Simulation summary

Crystal & Symmetry & System & Theory & Remark & Calculated energy band gap [eV] & lab value \\
\hline
PdPt2Zn3Zr3 & P-62m, no. 189 & - & r²SCAN & - & 0.00 & - \\
high-temperature La2O6W & - & - & HSE06 & - & 4.36 & - \\
Al3CoNiPtZr3 & P-6, no. 174 & - & SCAN+rVV10 & - & 0.00 & - \\
Cs2GeCl4 & I4/mmm & - & HSE06 & - & 2.13 & - \\
scheelite-type CaMoO4 & I41/a, no. 88 & biaxially strained by +2% in the (110) plane & DD-RSH-CAM & - & 6.47 & unstrained CaMoO4 (I41/a): band gap = 4.76 eV (single crystal, optical absorption edge) \\
BaYInBr6 & P-31c & - & r2SCAN+rVV10 & - & 3.22 & - \\
WAlO4 & Cmmm & +1.5% biaxial strain in the (001) plane & HSE06 & - & 0.00 & - \\
Rb2PdF2Br2 & Pmm2 & on the lattice of Rb2PdF2Cl2 & GW (G0W0 from PBEsol) & - & 3.41 & - \\
AlBi2SbTe6 & Pm, no. 6 & - & HSE06 & - & 0.44 & - \\
InIr2Ti & P4/mmm, no. 123 & - & r²SCAN & - & 0.00 & - \\
Sn6CSe2 & C2/m & - & r²SCAN & - & 0.00 & - \\
IrNi2 & I4/mmm, no. 139 & (001) slab, thickness t = 15.4 Å & HSE06 & - & 0.00 & - \\
CdMg2Te4Zn & I-42m, no. 121 & - & LC-ωPBE & - & 6.96 & - \\
Al3Co2Hf3Rh & P-62m, no. 189 & - & r²SCAN & - & 0.00 & - \\
AlIn4P4Sb & Imm2, no. 44 & - & LAK & - & 0.77 & - \\
N4OTi5 & Immm, no. 71 & - & HSE06 & - & 0.00 & - \\
CdHgSSe & R3m, no. 160 & periodic 1/1 multilayer & HSE06 & - & 0.00 & - \\
Ga5In2P6Sb & R3m, no. 160 & biaxially strained by +1.5% in the (0001) plane & GGA-PBEsol & - & 0.00 & - \\
Li2Ti2NiPdGa2 & P-4m2 & - & HSE06 & - & 0.81 & - \\
CsSb3Sn2Ti3 & P6/mmm, no. 191 & - & HSE06 & - & 0.00 & - \\
Mg6NiO8 & Fm-3m, no. 225 & - & GW (G0W0 from r2SCAN) & - & 4.08 & - \\
CuIrPt2 & Cmmm, no. 65 & - & HSE06 & - & 0.00 & - \\
Na2PSe4Tl & I-42m, no. 121 & - & AK13 & - & 2.83 & - \\
CoTeI & Pmmn & - & HSE06 & - & 0.00 & - \\
NiO4Ta & I41md, no. 109 & - & HSE06 & - & 2.07 & - \\
Hf2Te & Cmcm & on the lattice of Ti2Te & HSE03 & - & 0.00 & - \\
spinel Cr2O4Zn & - & - & revPBE+D3 & - & 1.71 & - \\
Dy2NpS6Tl2 & C2/m, no. 12 & - & HSE06 & 4f levels left out & 2.18 & - \\
F18K2Nb6Sr & R-3, no. 148 & - & HSE06 & - & 2.22 & - \\
AlBN2 & Cm & +0.75% biaxial strain in the (001) plane & HSE06 & - & 4.23 & - \\
CaPbCr2O8 & P-3m1 & - & HSE06 & - & 3.57 & - \\
Ni2SiZr & Cmcm, no. 63 & - & r²SCAN & - & 0.00 & - \\